Computed values

compound	symmetry	method	remark	K0 [GPa]	observed
orthorhombic LaPtCuIn5	Imm2, orthorhombic	r²SCAN	-	79	-
tetragonal Ag2MgSnTe4	I-42m, tetragonal	r²SCAN	-	40	-
tetragonal InGaAsBi	P-4m2, tetragonal	PBEsol	-	48	-
tetragonal LaFeIrSi2	I-4m2, tetragonal	HSE06	-	138	-
pyrochlore yttrium dititanate	-	r²SCAN	-	204	bulk modulus = 204 GPa (high-pressure X-ray diffraction)
monoclinic Dy3Co2Ge4	C2/m, monoclinic	r²SCAN	-	100	-
BaSrIn2	P4/mmm	PBEsol	-	29	-
rhombohedral cesium germanium iodide (CsGeI3)	R3m, rhombohedral	r2SCAN+rVV10	-	14	-
monoclinic RbZn(HSeO3)2Cl	P2/c, monoclinic	r²SCAN	-	27	-
NdRhGe2	Cmcm	r²SCAN	-	112	-
triclinic C17H11NdO11	P-1, triclinic	r2SCAN+rVV10	-	21	-
rhombohedral Hf4C2Bi	R-3m, rhombohedral	r²SCAN	-	137	-
trigonal Mg3Pd4Zn2	P-3m1, trigonal	PBEsol	-	112	-
La2Al2Ge	Cmcm	r2SCAN+rVV10	-	69	-
hexagonal dimanganese nitride (Mn2N)	P63/mmc, hexagonal	HISS	-	279	-
monoclinic cesium dititanate (Cs2Ti2O5)	C2/m, monoclinic	SevenNet-0 (machine-learned potential)	-	48	-
tetragonal thallium indium ditelluride	I4/mcm, tetragonal	r2SCAN+rVV10	-	27	bulk modulus = 19.4 GPa (tetragonal TlSe-type (B37), powder, high-pressure synchrotron XRD)
TaMoRhPt	Pmmm	PBEsol	-	285	-
orthorhombic WPdPt4	Pmmm, orthorhombic	r²SCAN	-	268	-
3C-SiC	F-43m	revTPSS	-	222	bulk modulus = 227 GPa (3C, Raman)
tetragonal PtPb4	P4/nbm, tetragonal	r²SCAN	-	53	-
cubic In4SbS8	F-43m, cubic	r2SCAN+rVV10	-	52	-
monoclinic Ni9CuAg2	C2/m, monoclinic	PBEsol	doubtful: it relaxed to a cell whose proportions differ from the given one's by over 8%	195	-
Ir2B3	P63/mmc	r²SCAN	-	301	-
hexagonal Zr4AsN2S	P-6m2, hexagonal	r²SCAN	-	178	-
orthorhombic KNaNbOF5	Pna21, orthorhombic	r²SCAN	-	30	-
rutile SnO2	P42/mnm	r2SCAN+rVV10	-	213	bulk modulus = 200 GPa (cassiterite, isothermal)
tetragonal Er5Au2Sb	I4/mcm, tetragonal	r²SCAN	-	74	-
rhombohedral Sc3O	R-3c, rhombohedral	PBEsol	-	93	-
monoclinic CuMgBeAlS4	P21, monoclinic	r²SCAN	-	80	-
Rb2ScSbS4	P2/m	r²SCAN	-	48	-
orthorhombic Cs2AgZn(SCN)5	Pmn21, orthorhombic	r²SCAN	-	12	-